First-principles data

According to r²SCAN, Na3SbS3 (sodium thioantimonite) in No. 198 has an average effective mass of the heavier carrier of 6.45 m₀ and a heavier-to-lighter carrier mean effective mass ratio of 5.46.
According to r²SCAN, V (vanadium) in No. 229 (-0.5% biaxial strain in the (001) plane) has a density of states within about 0.2 eV of the Fermi energy of 1.654 states/eV per atom, a mean Fermi speed of 4.152 10⁵ m/s, a directionally averaged bare plasma frequency of 8.247 eV, a ħω_p,ab of 8.273 eV, a ħω_p,c of 8.194 eV and a direction-averaged resistivity scaling figure of merit (ρ_0λ) of 3.506 10⁻¹⁶ Ω m². In the lab, unstrained V (Im-3m) shows a plasma energy of 4.92 eV (from infrared Drude fit, optical) and a plasma energy of 5.29 eV (from infrared Drude fit, optical).
At the r2SCAN+U level, Mg7 Mn2 O9 in No. 162 shows a density of 4.03 g/cm3 and an E_compound − E_competing phases of 15 meV/atom.
At the GGA-PBEsol level, P substituting for O (3-fold site) in monoclinic ZrO2 in P21/c (1 in 16) shows a net spin magnetisation per cell of 1 μB and a maximum local spin moment of 0.357 μB.
At the GGA-PBE level, anti-La2O3-type Mg3Sb2 shows a V/N of 26 Å³/atom. Experimentally, Mg3Sb2 (P-3m1) has a volume of 26.18 Å³/atom (diffraction).
According to r²SCAN, Ac1 Ge1 Mn1 in No. 194 has a density of 7.55 g/cm3, an E_compound − E_competing phases of 63 meV/atom, a cohesive energy E_c of 4.09 eV/atom and a DOS at E_F of 0.63 per eV per atom.
According to r2SCAN+rVV10, Ca1 Pb1 Sr1 in No. 62 has a density of 5.28 g/cm3, an E_compound − E_competing phases of -45 meV/atom and a cohesive energy E_c of 3.18 eV/atom.
According to GGA-PBE, 3C-SiC in F-43m has a calculated bandgap of 1.4 eV. Experiment gives it a band gap of 2.3 eV (β (cubic, 3C)).